DFT results

Formula & Symmetry & Case & experiment & Theory & Result \\
\hline
rock-salt HfC & - & - & linear thermal expansion coefficient = 6.4 10⁻⁶/K (cubic, 298 to 1273 K), heat capacity = 34.43 J/(mol K) (298 K), standard entropy = 9.85 cal/(mol K) (298 K) & PET-OMAD-S (machine-learned potential) & directionally averaged linear coefficient of thermal expansion (CTE) at 300 K 6.678 ppm/K; average Grüneisen parameter at 300 K 1.751; isobaric heat capacity at 300 K 38.76 J/(mol K); entropy at 298.15 K 41.58 J/(mol K) \\
orthorhombic Ir$_2$SrB$_2$ & Fddd & - & - & DFT-r2SCAN & energy above the hull (EAH) 0.0 meV per atom; cohesive energy 6.41 eV per atom; total density of states (TDOS) at E$_F$ 0.17 per eV per atom; unrenormalized Sommerfeld coefficient γ$_0$ 1.95 mJ/(mol K²); ρ 10.72 g/cc; formation energy per atom including spin-orbit coupling -0.709 eV per atom \\
tetragonal ZnRu$_2$Ti$_3$ & P4/mmm & - & - & DFT-r2SCAN & energy above the hull (EAH) 18 meV per atom; cohesive energy 5.31 eV per atom; total density of states (TDOS) at E$_F$ 0.19 per eV per atom; unrenormalized Sommerfeld coefficient γ$_0$ 2.76 mJ/(mol K²); ρ 7.76 g/cc \\
rhombohedral VCu$_3$Te$_3$Se & R3m & - & - & DFT-r2SCAN & vib. entropy (50 K) 42.4 J/(mol K); vib. entropy (100 K) 113.6 J/(mol K); vib. entropy (200 K) 224.0 J/(mol K); vib. entropy (298 K) 297.6 J/(mol K); vib. entropy (600 K) 432.8 J/(mol K); vib. entropy (1000 K) 533.6 J/(mol K) \\
orthorhombic Zn$_3$Dy & Pnma & - & - & DFT-r2SCAN & energy above the hull (EAH) 0.0 meV per atom; total density of states (TDOS) at E$_F$ 0.42 per eV per atom; unrenormalized Sommerfeld coefficient γ$_0$ 3.96 mJ/(mol K²); ρ 8.34 g/cc \\
monoclinic TiTeSe & P2/m & - & TiTeSe (CdI2 type, P-3m1): density = 5.79 g/cm³ (X-ray diffraction) & r2SCAN+rVV10 & energy above the hull (EAH) 15 meV per atom; cohesive energy 4.44 eV per atom; total density of states (TDOS) at E$_F$ 0.30 per eV per atom; unrenormalized Sommerfeld coefficient γ$_0$ 2.10 mJ/(mol K²); ρ 5.67 g/cc; formation energy per atom including spin-orbit coupling -1.060 eV per atom \\
tetragonal RuLaSi & P4/nmm & - & - & DFT-r2SCAN & energy above the hull (EAH) 0.0 meV per atom; cohesive energy 5.81 eV per atom; total density of states (TDOS) at E$_F$ 0.73 per eV per atom; unrenormalized Sommerfeld coefficient γ$_0$ 5.19 mJ/(mol K²); ρ 6.86 g/cc \\
AgCuIn2Te4 & I-42m & element: Cu & - & r2SCAN+rVV10, harmonic & ratio of the frequencies just above and just below the lowest phonon gap in r2SCAN (1 for a gapless spectrum) 1.06; E$_{ZPE}$ (r2SCAN) 20.5 meV per atom; r2SCAN phonon entropy S$_{ph}$(298 K) 361.6 J/(mol K); mean vibration frequency of copper atoms with the r²SCAN meta-GGA 125 1/cm; mean force constant of Cu (r2SCAN) 68 N/m; one-dimensional root-mean-square displacement of copper at 0 K from r2SCAN 0.0539 Å \\
ScRh4ZnGa2 & P4/mmm & - & - & DFT-r2SCAN & energy above the hull (EAH) 0.0 meV per atom; cohesive energy 4.99 eV per atom; total density of states (TDOS) at E$_F$ 0.19 per eV per atom; unrenormalized Sommerfeld coefficient γ$_0$ 3.52 mJ/(mol K²); ρ 9.78 g/cc \\
cubic ZnO$_2$ & Pa$\bar{3}$ & - & density = 5.5 g/cm³; ZnO2 (Pa-3): bulk modulus = 174 GPa (nanostructure, compression to 36 GPa at room temperature) & DFT-r2SCAN & mean atomic volume V$_{at}$ (T = 300 K) 9.76 Å^3/atom; mass density at 300 K 5.52 g/cc; static bulk modulus B$_0$ 164 GPa; K(T = 0 K) 159 GPa; K(T = 300 K) 156 GPa; heat capacity C$_p$ at 300 K 58.5 J/(mol K) \\
orthorhombic InPt$_3$Mg$_2$Y$_3$ & Amm2 & - & - & DFT-r2SCAN & energy above the hull (EAH) 5 meV per atom; cohesive energy 4.96 eV per atom; total density of states (TDOS) at E$_F$ 0.67 per eV per atom; unrenormalized Sommerfeld coefficient γ$_0$ 14.31 mJ/(mol K²); ρ 8.75 g/cc; formation energy per atom including spin-orbit coupling -1.032 eV per atom \\
orthorhombic ZnCo$_3$Zr$_4$ & Pmm2 & - & - & DFT-r2SCAN & energy above the hull (EAH) 90 meV per atom; cohesive energy 5.03 eV per atom; total density of states (TDOS) at E$_F$ 0.61 per eV per atom; unrenormalized Sommerfeld coefficient γ$_0$ 11.52 mJ/(mol K²); ρ 7.41 g/cc \\
monoclinic Ni$_2$SbAs$_3$ & Pm & - & - & DFT-r2SCAN & energy above the hull (EAH) 23 meV per atom; cohesive energy 3.64 eV per atom; total density of states (TDOS) at E$_F$ 0.38 per eV per atom; unrenormalized Sommerfeld coefficient γ$_0$ 5.40 mJ/(mol K²); ρ 7.36 g/cc; formation energy per atom including spin-orbit coupling -0.234 eV per atom \\
tetragonal Al$_2$Rh$_2$CoCrTi$_2$ & P$\bar{4}$m2 & - & - & DFT-r2SCAN & energy above the hull (EAH) 10 meV per atom; cohesive energy 5.20 eV per atom; total density of states (TDOS) at E$_F$ 0.20 per eV per atom; unrenormalized Sommerfeld coefficient γ$_0$ 3.68 mJ/(mol K²); ρ 7.05 g/cc \\
Y2ZnO4 & C2/m & - & - & DFT-r2SCAN & vib. entropy (50 K) 11.2 J/(mol K); vib. entropy (100 K) 39.9 J/(mol K); vib. entropy (200 K) 102.2 J/(mol K); vib. entropy (298 K) 153.3 J/(mol K); vib. entropy (600 K) 261.8 J/(mol K); vib. entropy (1000 K) 347.9 J/(mol K) \\
hexagonal Au$_6$Sr$_2$Si$_3$ & P$\bar{6}$2m & - & - & DFT-r2SCAN & energy above the hull (EAH) 33 meV per atom; cohesive energy 3.98 eV per atom; total density of states (TDOS) at E$_F$ 0.46 per eV per atom; unrenormalized Sommerfeld coefficient γ$_0$ 11.9 mJ/(mol K²); ρ 10.47 g/cc; formation energy per atom including spin-orbit coupling -0.532 eV per atom \\